Computed values

Q: What does HSE06 give for Pb₂MgUO₆ in P2₁/c?
A: The theoretical smallest direct band-gap energy Eg,dir is 2.81 eV, the theoretical band-gap energy (incl. SOC) is 2.54 eV and the theoretical SOC-corrected minimum direct gap is 2.58 eV.

Q: What does r2SCAN give for Mg₃Ga₈ in C2/m?
A: The partial DOS of Ga 4s states at EF per eV and Ga atom is 0.11 and the partial DOS of Ga 4p states at EF per eV and Ga atom is 0.30.

Q: What does r2SCAN give for MnFeZnGa in I-4m2?
A: The interband part of Im ε(ω) at a photon energy of 0.5 eV is 30, the interband part of Im ε(ω) at a photon energy of 0.75 eV is 28, the interband part of Im ε(ω) at a photon energy of 1 eV is 22, the interband part of Im ε(ω) at a photon energy of 1.25 eV is 19, the interband part of Im ε(ω) at a photon energy of 1.5 eV is 19 and the interband part of Im ε(ω) at a photon energy of 2 eV is 16.

Task: estimate the HSE06 + spin-orbit coupling result for electrons in GeAs2Te4 in R-3m.
Answer: S (600 K, doping 1e+19 cm⁻³) -334 uV/K, S (600 K, doping 1e+20 cm⁻³) -186 uV/K and S (600 K, doping 1e+21 cm⁻³) -104 uV/K

Q: What does r2SCAN give for Hf₂TiIn in P4/mmm?
A: The modulus of rigidity is 50.9 GPa, the Young's modulus E is 131 GPa, the Poisson's ratio is 0.28, the mass density is 10.5 g cm⁻³, the bulk modulus is 98.7 GPa and the elastic anisotropy index Aᵁ is 1.8.

Q: What does OFR2 give for MgCdS₂ in Cm?
A: The theoretical band gap Eg is 2.23 eV.

Task: estimate the PBEsol result for gallium at the aluminum position (next to 6 Al, 1 Pt and 7 Rh) in Rh₅PtAl₆ in C2/m (1 in 18).
Answer: density of electronic states g(E) within roughly 0.4 eV on either side of the Fermi level 0.316 states/eV per atom

Q: What does r2SCAN+rVV10 give for MgSO₃·5H₂O in P1?
A: The modulus of rigidity is 17 GPa and the Young's modulus E is 43 GPa.

Task: estimate the r2SCAN+U result for Mn3O4 in I41/amd.
Answer: V/N 11.3 Å3/atom
When Mn3O4 (I41/amd) is measured, the volume is 11.21 Å³/atom (diffraction).

Q: What does RPA@r2SCAN give for zinc blende MgSe in F-43m?
A: The formation enthalpy is -1.52 eV/atom.
Experimentally, MgSe (phase not stated) has a formation enthalpy of -272.9 kJ/mol.

Task: estimate the HSE06 result for Y₆TeO₁₂ in R-3.
Answer: theoretical band gap Eg 4.75 eV

Q: What does HSE06 give for NaAlI₄(100) in Pnma (terminated by 2 I, with Na beneath, from the bulk band edges)?
A: The surface ionization potential (IP) is 6.84 eV.

Q: What does HSE06 give for AgCuAl₂Te₄ in I-4?
A: The theoretical band gap Eg is 2.13 eV.

Q: What does r2SCAN give for Mn₃Co₄Al in I4/mmm?
A: The magnetic moment per atom is 1.50 μB/atom.

Task: estimate the r2SCAN50 result for Cs₂AgAuTe₂ in P-6m2 (-0.5% uniaxial strain along [0001]).
Answer: theoretical band gap Eg 2.66 eV

Task: estimate the r2SCAN + spin-orbit coupling result for SrMn₂Cl₆ in P-31m.
Answer: anisotropy constant K -0.16 MJ/m³ and magnetic anisotropy energy (MAE) -0.11 meV per magnetic atom

Task: estimate the r2SCAN with HSE06's shift result for glassy titanium zinc oxide (Ti₀.₈Zn₀.₂O₁.₈) (remark: a learned potential made the glass).
Answer: theoretical optical gap E_opt from Tauc extrapolation 4.003 eV and n (λ = 633 nm) 2.376

Q: What does r2SCAN+rVV10 give for monolayer WSi2N4 on Os(10-10)?
A: The unrelaxed work of separation W_sep is 0.528 J/m², the sheet-to-surface distance is 2.996 Å, the contact work function is 5.163 eV and the vacuum-level shift ΔE_vac upon sheet adsorption is -1.172 eV.

Q: What does r2SCAN give for TaCoNiAl in F-43m (remark: doubtful: a missing or small moment may come from starting with too little spin, or none)?
A: The density of electronic states g(E) within roughly 0.2 eV on either side of the Fermi level is 0.944 states/eV per atom and the average band velocity magnitude at EF is 2.292 10⁵ m/s.

Task: estimate the r2SCAN+rVV10 result for Sr₃SnN in Pm-3m.
Answer: compression modulus 47 GPa

Task: estimate the r2SCAN result for a neutral phosphorus-on-sulfur antisite in a sheet of YZnPS (32-atom cell) (remark: doubtful: differences from other cells or methods may come from unequal k-meshes, smearings or other settings).
Answer: largest on-site spin moment 0.524 Bohr magnetons

Task: estimate the r2SCAN result for HfZnGe₂ in P4/nmm.
Answer: V/N 16.9 Å3/atom

Q: What does MS2 give for KGeP in P63mc?
A: The V/N is 25.1 Å3/atom.

Q: What does r2SCAN give for the 119Sn Mössbauer spectrum of Sc4SnSiC2 in P-6m2?
A: The Sn isomer shift relative to CaSnO₃ or SnO₂ is 2.25 mm/s, the tin quadrupole splitting Δ is 3.20 mm/s, the electric field gradient (EFG) Vzz at tin nuclei is -38.6 ×10²¹ V/m² and the (Vxx − Vyy)/Vzz at the Sn site is 0.00.

Q: What does r2SCAN+rVV10 give for TbSn3Bi5 in P3m1?
A: The mass density is 8.91 g cm⁻³, the energy above the lowest-energy combination of other phases is 113 meV atom⁻¹ and the density of states at the Fermi energy is 0.07 per eV per atom.

Q: What does r2SCAN give for Cd₄BeSeTe₄ in I-4m2?
A: The theoretical Eg (direct) is 1.257 eV.

Task: estimate the PBEsol result for Fr₃CuAg₂As₂ in C2/m (remark: without LO-TO splitting).
Answer: highest Γ-point phonon frequency 272 1/cm

Task: estimate the PBEsol result for LaGaSe₂ in Pmn2₁.
Answer: V/N 23.9 Å3/atom

Q: What does PBEsol give for InYSe₂ in Cmme?
A: The formation enthalpy is -1.14 eV/atom.

Q: What does WC give for Ti4TaC5 in I4/m (at 10 GPa)?
A: The density of electronic states g(E) within roughly 0.2 eV on either side of the Fermi level is 0.221 states/eV per atom.

Task: estimate the r2SCAN result for CoIr2Sn3 in Amm2.
Answer: modulus of rigidity 73 GPa and Young's modulus E 187 GPa

Q: What does r2SCAN with HSE06 band edges give for germanium at the arsenic position in Ti₂Ir₂BiAs in Pm (site 1a at 0.99 0 0.51, in the growth that favours it most)?
A: The energy of defect formation with the Fermi level at the gap centre is -0.58 eV.